Calculated properties

We ran r2SCAN with HSE06 band edges on the point defect Sn_Sb in alpha-AgSbS2 [C2/c, no. 15] and found that its (−/0) acceptor level above the valence band is 0.71 eV and its (−/0) acceptor level below the conduction band is 1.41 eV. When CuAl3Sb2Se2 [P-4m2] is calculated with HSE06, the lattice thermal conductivity along the a axis at room temperature from the Boltzmann transport equation with HSE06 is 8.65 W/m-K, the HSE06 phonon thermal conductivity in the b direction at room temperature from Boltzmann transport theory is 8.65 W/m-K, the κL,c (300 K, BTE, HSE06) is 5.39 W/m-K, the Λ at κ_cum/κL = 0.5 (HSE06 phonon BTE, 300 K) is 159.2 nm, the isotropic average of κl at room temperature in the absence of isotopic disorder (HSE06 Boltzmann transport calculation) is 7.62 W/m-K and the relative contribution of four-phonon processes to the scattering of heat-carrying modes at room temperature, from the Boltzmann transport equation with HSE06 is 16.3 %. We ran r2SCAN on tetracalcium phosphate (Ca4O9P2) and found that its spontaneous electric polarisation (Ps) is 9.9 μC/cm2, its ferroelectric switching barrier (upper bound) is 9.7 meV per atom, its upper bound to the double-well depth of the polar distortion is 8.2 meV per atom, its upper bound on the theoretical polarization switching field is 26.3 MV/cm and its total-energy difference E(nonpolar reference) − E(polar) is 9.7 meV per atom. When LaCuOS [P4/nmm] is calculated with r2SCAN, the single-axis rms displacement u_rms (La, 0 K) is 0.033 Å, the single-axis rms displacement u_rms (Cu, 0 K) is 0.059 Å, the single-axis rms displacement u_rms (O, 0 K) is 0.056 Å and the single-axis rms displacement u_rms (S, 0 K) is 0.053 Å. When holes in NaCl·2H2O [P21/c] is calculated with r2SCAN + SOC (remark: The holes are so heavy that they may hop rather than move in bands, which the calculation assumes), the S (600 K, doping 1e+18 cm⁻³) is 846 μV/K, the S (600 K, doping 1e+19 cm⁻³) is 648 μV/K, the S (600 K, doping 1e+20 cm⁻³) is 450 μV/K and the S (600 K, doping 1e+21 cm⁻³) is 252 μV/K. When Al3Cu3Zr2Hf [Amm2, no. 38] is calculated with r2SCAN, the interband ε2 averaged over 800–2500 nm is 42. When HfBaLi2S4 [I-42m, no. 121] is calculated with r2SCAN, the electron effective mass m* is 0.91 m0. When Sn2In2Rh3 [R-3m, no. 166] is calculated with r2SCAN, the ħω_p (intraband, unscreened) is 3.96 eV, the minimum unscreened plasma energy over polarizations is 2.85 eV, the lowest volume plasmon energy Ep is 15.57 eV, the plasmonic quality factor −ε1/ε2 at 633 nm is 0.23, the fraction of incident sunlight absorbed by an opaque specimen is 44 % and the T_lum (film thickness 10 nm) is 32 %. We ran r2SCAN+U+rVV10 shifted to the HSE06 gap on InCoRbCl6 [C2, no. 5] and found that its index of refraction for c-polarized light (589 nm) is 1.71, its n (E ∥ a, λ = 589 nm) is 1.73 and its index of refraction along b at a wavelength of 589 nm is 1.74. When PtPdRhNi [I-4m2, no. 119] is calculated with r2SCAN, the slope of ln(magnetic moment) vs. ln(volume) is 1.04 and the incompressibility K is 224 GPa. We ran r2SCAN on PbPd2Dy2 [P4/mbm, no. 127] and found that its Pb 6p electron count per atom (filled states) is 2.8 and its barycentre of the filled part of the Pb 6p band referenced to the Fermi energy is -2.56 eV. When a nanosheet of WSSe [Pmma, no. 51] (4 layers thick) is calculated with HSE12s, the calculated direct band gap is 1.834 eV and the hole conductivity effective mass (directional harmonic mean) is 0.726 m0. When WSSe (alloy, P63/mmc) is measured, the optical gap is 1.77 eV (1 layer, micro-photoluminescence peak). When C12H11ClN2O [P21, no. 4] is calculated with r2SCAN+rVV10, the C 2p electron count per atom (filled states) is 2.7, the centre of gravity of the occupied C 2p states with respect to the top of the valence band is -4.63 eV, the H 1s electron count per atom (filled states) is 0.7, the centre of gravity of the occupied H 1s states with respect to the top of the valence band is -5.33 eV, the O 2p electron count per atom (filled states) is 4.7 and the centre of gravity of the occupied O 2p states with respect to the top of the valence band is -2.74 eV. When the tetragonal chromium dioxide (100)/cubic yttrium oxide (110) interface is calculated with r2SCAN+rVV10, the minimum distance across the interface d_min is 1.77 Å and the potential step due to the interface dipole is 2.58 eV. We ran r2SCAN on NbCoTlSe3 [P21/m, no. 11] and found that its magnetization M is 0.0 μB/atom. We ran r2SCAN+D3(BJ) on the (110) facet of InNbHf [I4mm, no. 107] (22.6 Å thick) and found that its E_vac − EF is 4.5 eV. When Mg2Sc2Pt3 [R-3m] is calculated with HSE06 (remark: doubtful: it includes the strain energy of another functional's geometry), the formation energy per atom is -1.1 eV/atom. We ran SevenNet-l3i5+D3(BJ) (machine-learned potential) on SnZr2S6 [C2/m, no. 12] and found that its Hill-averaged shear modulus GH is 23.07 GPa, its Hill Young's modulus EH is 58.22 GPa, its ω_max(Γ) of the simulation cell is 336.8 1/cm and its ν_VRH is 0.262. We ran HSE06 on Zr on Y's site next to a vacancy of Y in cubic Y2O3 [Ia-3] and found that its complex binding energy (Fermi energy at mid-gap, energy cost of separating the pair) is 1.07 eV, its complex binding energy (Fermi energy at the conduction band edge, energy cost of separating the pair) is 0.19 eV and its complex binding energy (neutral pair from neutral constituents, energy cost of separating the pair) is 3.61 eV. We ran r2SCAN on Pd8MgTe2 [C2/m, no. 12] and found that its Fermi-level DOS projected onto Pd 4d orbitals (per eV per Pd atom) is 0.31, its Fermi-level DOS projected onto Te 5s orbitals (per eV per Te atom) is 0.047 and its Fermi-level DOS projected onto Te 5p orbitals (per eV per Te atom) is 0.47. When Hf2TaSe6 [C2/m] is calculated with r2SCAN+rVV10, the stiffness matrix element C46 is 21.7 GPa. We ran r2SCAN+rVV10 on Ca3SbP [Pnma, no. 62] and found that its mean vibrational wavenumber of the Ca sublattice is 160 1/cm, its mean vibrational wavenumber of the Sb sublattice is 86 1/cm and its mean vibrational wavenumber of the P sublattice is 245 1/cm. We ran r2SCAN+rVV10 on OsLa6NaI12 [R-3, no. 148] and found that its sodium electric field gradient (Vzz) is 0.064 ×10²¹ V/m², its EFG asymmetry parameter η at the Na site is 0.00, its absolute value of the nuclear quadrupole coupling constant of sodium is 0.162 MHz and its highest Na NQR frequency is 0.081 MHz. We ran r2SCAN+U on CrPdSbO6 [P42nm, no. 102] and found that its electron effective mass m* is 1.10 m0. We ran r2SCAN on InAg2Sc8 [C2/m, no. 12] and found that its intraband plasma frequency is 1.37 eV, its root mean square (RMS) electron velocity on the Fermi surface is 1.51 ×10⁵ m/s, its ρ0λ product is 43.0 ×10⁻¹⁶ Ω m², its lowest Drude plasma frequency is 1.13 eV, its maximum plasma frequency is 1.67 eV and its ρλ along the most favorable axis is 32.5 ×10⁻¹⁶ Ω m². We ran r2SCAN on beta-Li3PO4 (T/K = 300) and found that its phonon thermal conductivity (κph) is 17 W/m-K, its lattice thermal conductivity κl in the absence of isotopic disorder is 17 W/m-K, its lattice contribution to the thermal conductivity with 100 nm grains is 10 W/m-K, its lattice contribution to the thermal diffusivity is 6.0 mm²/s, its isochoric volumetric heat capacity is 2.79 MJ/(m³ K) and its heat-capacity-weighted phonon–phonon linewidth in per cent of frequency is 1.1. When InZn5Ca12 [Immm, no. 71] is calculated with r2SCAN, the magnetic polarization J is 0.002 T and the DOS spin polarization at EF is 4 %. We ran r2SCAN on Cu2MgCa6 [Immm, no. 71] and found that its intraband plasma frequency is 2.70 eV, its root mean square (RMS) electron velocity on the Fermi surface is 3.04 ×10⁵ m/s, its ρ0λ product is 22.7 ×10⁻¹⁶ Ω m², its lowest Drude plasma frequency is 2.32 eV, its maximum plasma frequency is 3.08 eV and its ρλ along the most favorable axis is 18.4 ×10⁻¹⁶ Ω m². We ran r2SCAN on Ni5Te4 [I4/m, no. 87] and found that its intraband plasma frequency is 3.50 eV, its root mean square (RMS) electron velocity on the Fermi surface is 3.50 ×10⁵ m/s, its ρ0λ product is 15.1 ×10⁻¹⁶ Ω m², its lowest Drude plasma frequency is 3.04 eV, its maximum plasma frequency is 4.27 eV and its ρλ along the most favorable axis is 10.5 ×10⁻¹⁶ Ω m². When Y2CeN3 [P-3m1, no. 164] is calculated with r2SCAN, the N 2p electron count per atom (filled states) is 4.1 and the barycentre of the filled part of the N 2p band referenced to the Fermi energy is -2.97 eV. We ran PBEsol on Zn2P [Fm-3m] and found that its lowest zone-centre optic mode frequency (negative when imaginary) is 122.2 1/cm. When C10H22N4O8 [P1, no. 1] is calculated with r2SCAN+rVV10, the mean Bader atomic volume of carbon is 7.0 Å3, the mean Bader atomic volume of hydrogen is 3.8 Å3, the mean Bader atomic volume of oxygen is 16.9 Å3 and the mean Bader atomic volume of nitrogen is 15.2 Å3.